1. FeNiLaCaO6 [Pc]: r2SCAN+U volume 11.1 Å^3/atom
2. CuTl2F4 [I4/mmm]: r²SCAN volume 16.9 Å^3/atom
3. sulvanite Cu3NbS4 [P-43m]: HSE06+D3 volume 19.8 Å^3/atom; vs measured: volume 20.80 Å³/atom (294 K, diffraction)
4. gamma-Li3PO4: r²SCAN volume 9.8 Å^3/atom; vs measured: volume 9.85 Å³/atom (diffraction)
5. Co2Ni2Pt5 [C2/m]: r²SCAN volume 13.5 Å^3/atom
6. La5Ge5Si2 [Cmcm]: r²SCAN volume 25.0 Å^3/atom
7. antifluorite Rb2O [Fm-3m]: r2SCAN+rVV10 volume 25.0 Å^3/atom; vs measured: volume 25.52 Å³/atom (diffraction)
8. Ca2BN [Pnma]: r²SCAN volume 19.2 Å^3/atom
9. V4Ge2C3 [P6_3/mmc]: r²SCAN volume 11.2 Å^3/atom
10. IrTiGe [Pnma]: PET-OMat-S (machine-learned potential) volume 15.5 Å^3/atom
11. CuPtRhNb [I-4m2]: r²SCAN volume 14.5 Å^3/atom
12. SnCu4Li3O8 [C2/m]: r²SCAN volume 9.7 Å^3/atom
13. WC [P6_3/mmc]: GGA-PBEsol volume 10.3 Å^3/atom; vs measured: WC (P-6m2): volume 10.38 Å³/atom (diffraction)
14. AgGaS2 [P3m1], +3% uniaxial strain along [11-20]: DFT-LDA volume 18.0 Å^3/atom; vs measured: unstrained AgGaS2 (I-42d): volume 21.15 Å³/atom (diffraction)
15. La3IrNi2Pb3 [P-62m]: r²SCAN volume 23.6 Å^3/atom
16. InAgTeS [I2_12_12_1]: DFT-LDA volume 27.5 Å^3/atom